First-principles data

compound & symmetry & system & theory & remark & result & measured \\
\hline
Na4La3CeSe8 & R-3m & - & r2SCAN+rVV10 & - & net magnetic moment μ 0.06 Bohr magnetons per atom & - \\
Zr₂TaB₂ & P4/mbm & without spin polarization & DFT-r2SCAN & - & mass density 8.93 g/cm3; cohesive energy E_c 6.86 eV atom⁻¹; density of states at the Fermi level 0.743 per eV per atom & - \\
Cs3RbBr4 & Cmmm & +3% uniaxial strain along [001] & DFT-r2SCAN & without LO-TO splitting & top zone-centre optical mode 86 1/cm & - \\
Ge₁₁Si₁₈P₃ & P1 & - & DFT-r2SCAN & - & bulk elastic modulus 82 GPa & - \\
Cs2RbAlSb2 & Ibam & - & r2SCAN+rVV10 & - & energy offset between the first and second valence bands 0.20 eV & - \\
InGa₂Sb₃ & Cc & Mg incorporated on the In sublattice & r2SCAN+rVV10 with HSE06 band edges & - & acceptor ionization energy (−1/0) 0.01 eV; charge-state transition level (−1/0) under the CBM 0.63 eV & - \\
Ti₄SnSb & I4mm & - & DFT-r2SCAN & - & 3d orbital population per Ti atom (occupied states) 3.0; DOS-weighted average of E − E_F over occupied Ti 3d states -1.47 eV; 5s orbital population per Sn atom (occupied states) 1.4; DOS-weighted average of E − E_F over occupied Sn 5s states -8.09 eV; 5p orbital population per Sn atom (occupied states) 3.3; DOS-weighted average of E − E_F over occupied Sn 5p states -2.81 eV & - \\
kosmochlor (NaCrSi₂O₆) & - & - & DFT-HSE06 & - & largest magnitude of the magnetisation integrated over one Cr-centred atomic sphere 2.44 μB & ordered moment = 2.3 μB (for Cr) \\